Q: What does r²SCAN give for NiRu2Ga3 in Cmmm?
A: The zz component of the Ni electric-field-gradient tensor in its principal axis system is -0.81 ×10²¹ V/m², the asymmetry parameter of the electric field gradient at Ni is 0.54, the abs(CQ) for Ni is 3.16 MHz, the highest NQR transition frequency for Ni is 1.66 MHz, the zz component of the Ru electric-field-gradient tensor in its principal axis system is 0.15 ×10²¹ V/m² and the asymmetry parameter of the electric field gradient at Ru is 0.94.

Task: estimate the r²SCAN result for orthorhombic tantalum digermanide (TaGe2) in Pnma (uniaxial strain ∥ [100]: +1.5%, transverse dimensions constant).
Answer: avg. NN distance rNN 2.644 angstrom, distance from tantalum to the closest atom in its first coordination shell 2.662 angstrom and d_max from Ta to its first coordination shell 2.915 angstrom

Task: estimate the r²SCAN result for rhombohedral LaMnCo2 in R-3m.
Answer: (ρλ)_max (worst transport axis) 44.7 ×10⁻¹⁶ Ω m²

Q: What does HSE06 with spin–orbit coupling give for p-type carriers in monoclinic Sr2ZnSbP in P21/m?
A: The thermopower at 900 K for a doping level of 1e+18 cm⁻³ is 486 μV/K, the thermopower at 900 K for a doping level of 1e+19 cm⁻³ is 313 μV/K and the thermopower at 900 K for a doping level of 1e+20 cm⁻³ is 142 μV/K.

Task: estimate the r²SCAN result for a neutral O monovacancy (V_O) in monoclinic barium pyroselenite (BaSe2O5) in P21/c (4e (0.12, 0.04, 0.16), O-rich environment).
Answer: E_f (unrelaxed) 2.51 eV and total magnetic moment change ΔM 0.0 μB

Q: What does r2SCAN+rVV10 give for tetragonal LaCeO2Br2 in P4mm?
A: The hull distance is 1 meV per atom, the E_coh is 6.15 eV per atom and the volumetric mass density is 6.22 g cm⁻³.

Q: What does r²SCAN give for tetragonal Fe8Ga in I4/mmm (remark: without LO-TO splitting)?
A: The ω_max(Γ) is 294 cm-1.

Q: What does r²SCAN give for rhombohedral V2GaC in R3m?
A: The CIE 1976 lightness is 75, the a* value is -1, the CIELAB b* (+ yellow, − blue) is 1 and the CIELAB chroma C* is 2.

Task: estimate the r²SCAN result for amorphous Si69H20N11 at 2.355 g/cm³ (remark: a learned potential made the glass).
Answer: εs 13.261

Task: estimate the r2SCAN+rVV10 result for ZnAl2S4 in I-4.
Answer: shear modulus G 32 GPa and E-modulus 81 GPa

Task: estimate the MS0 result for tetragonal Ga2S2Te in I41md (+1.5% isotropic strain within the (110) plane).
Answer: ΔE vs. the undeformed cell 1.141 meV per atom and average of the two in-plane principal stresses (tension taken as positive) 0.685 GPa

Q: What does r²SCAN give for amorphous SiO2/largely crystalline HfO2 with a layer of Sc-Ge oxide containing 75% Sc and 25% Ge (remark: a learned potential made the glass)?
A: The Vth change is -0.050 V, the increase in total thickness (Δd) is 2.225 angstrom and the energy per cation relative to the crystalline oxide is 0.247 eV.

Q: What does r²SCAN give for Y4Co2Zn3 in P2/m?
A: The shear modulus G is 29.2 GPa, the E-modulus is 76.0 GPa, the Poisson's coefficient ν is 0.30, the volumetric mass density is 5.98 g cm⁻³, the B is 64.7 GPa and the A^U is 0.58.

Q: What does r2SCAN+rVV10 give for tetragonal La5Bi4Sb in I4/m?
A: The zz component of the Bi electric-field-gradient tensor in its principal axis system is 0.82 ×10²¹ V/m², the asymmetry parameter of the electric field gradient at Bi is 0.08, the abs(CQ) for Bi is 8.39 MHz, the highest NQR transition frequency for Bi is 1.40 MHz, the zz component of the Sb electric-field-gradient tensor in its principal axis system is 0.80 ×10²¹ V/m² and the asymmetry parameter of the electric field gradient at Sb is 0.00.

In the lab, Sr2TiO4 (I4/mmm) shows a volume of 13.58 Å³/atom (diffraction).
Q: What does r2SCAN+U give for K2NiF4-type distrontium titanate?
A: The cell volume per atom is 14 Å^3/atom.

Task: estimate the an estimate of Ce³⁺'s light (PBEsol ΔSCF and a learned potential's force constants) result for tetragonal Rb2CaH2F2 in I4/mmm.
Answer: estimated ΔE_Stokes(Ce³⁺) 0.29 eV and estimated spectral width of each of the two luminescence bands of trivalent cerium at room temperature 263 meV

Q: What does HSE give for Sc2TiRu3Si3 in Amm2?
A: The D(E) averaged from about 0.2 eV below to about 0.2 eV above EF is 0.247 states/eV per atom.

Q: What does r2SCAN+U give for triclinic Tl2InVF6 in P-1?
A: The first-neighbor distance r(V–F) is 1.92 angstrom, the first-neighbor distance r(In–F) is 2.66 angstrom and the first-neighbor distance r(Tl–F) is 2.68 angstrom.

Q: What does r²SCAN give for a (110) slab of triclinic MgBeAl4Si2N8 in P1 (remark: may be polar)?
A: The surface energy is 2.3 J m-2.

Task: estimate the HSE result for cubic LaAgZnIn in F-43m.
Answer: calculated VBM–CBM gap 0.0 eV

Task: estimate the r2SCAN+rVV10 result for CsScGeBr6 in P312.
Answer: Cs 5p electron count per atom (filled states) 6.0, barycentre of the filled part of the Cs 5p band referenced to the valence band edge Ev -7.32 eV, Sc 3d electron count per atom (filled states) 1.5, Ge 4s electron count per atom (filled states) 2.0, barycentre of the filled part of the Ge 4s band referenced to the valence band edge Ev -5.75 eV and Ge 4p electron count per atom (filled states) 1.6

Q: What does GGA-PBEsol give for a (100) slab of orthorhombic In4PAs3 in Pmn21 (10.7 Å thick film)?
A: The valence band maximum below the vacuum level is 4.9 eV.

Task: estimate the HISS result for tetragonal Sc3CoPt2 in P4/mmm.
Answer: net magnetic moment μ 0.1 μB/atom

Task: estimate the r²SCAN result for Al5As3Se3 in Pmm2 (remark: doubtful).
Answer: effective mass of electrons 0.34 m_e

Q: What does GGA-PBEsol give for rhombohedral K3Cu3P2 in R-3m (under an applied pressure of 1 GPa)?
A: The calculated smallest valence-to-conduction band gap at the same k-point is 1.179 eV.

Task: estimate the r²SCAN result for Ba3Te2Se in P-3m1.
Answer: implicit (volume expansion) part of the temperature derivative of the energy gap at room temperature 0.12 meV/K, ΔEg from zero-point lattice expansion 8 meV and lattice-expansion term of the band-gap renormalisation at room temperature 39 meV

Task: estimate the HSE result for In substituting for Ge (In_Ge) in low-temperature Ru2Ge3 (Wyckoff 8d, x = 0.13, y = 0.4, z = 0.4).
Answer: (0/-) CTL above the VBM 0.00 eV and (0/-) CTL below the CBM 0.87 eV

Q: What does HSE give for C on O's site next to S on O's site in α-quartz SiO2 in P3221?
A: The Eb for EF at midgap (isolated defects minus complex) is 0.69 eV and the Eb for neutral pair from neutral constituents (isolated defects minus complex) is 0.69 eV.

Task: estimate the r2SCAN+rVV10 result for orthorhombic C4H6AgN3O5 in Pnma.
Answer: B0 26 GPa

Q: What does r2SCAN+rVV10 give for trigonal Mn3Cr2Te8 in P-3m1 (remark: metallic, and in good metals electrons carry most of the heat)?
A: The bulk modulus divided by modulus of rigidity is 1.83, the longitudinal sound velocity vL is 3.33 km/s, the S-wave velocity VS is 1.87 km/s, the mean sound speed is 2.08 km/s, the Debye temperature (ΘD) is 209 K and the κph,min is 0.45 W/m-K.

Task: estimate the r²SCAN result for tetragonal TiMn2Rh3 in P4/mmm.
Answer: zz component of the Ti electric-field-gradient tensor in its principal axis system 1.52 ×10²¹ V/m², asymmetry parameter of the electric field gradient at Ti 0.00, abs(CQ) for Ti 9.10 MHz, highest NQR transition frequency for Ti 1.95 MHz, zz component of the Mn electric-field-gradient tensor in its principal axis system -0.18 ×10²¹ V/m² and asymmetry parameter of the electric field gradient at Mn 0.00

Task: estimate the r²SCAN result for tetragonal LaCo2SiP in I4mm.
Answer: Si 3p electron count per atom (filled states) 2.9, occupied Si 3p band center relative to the Fermi level -3.44 eV, P 3p electron count per atom (filled states) 3.7 and occupied P 3p band center relative to the Fermi level -4.40 eV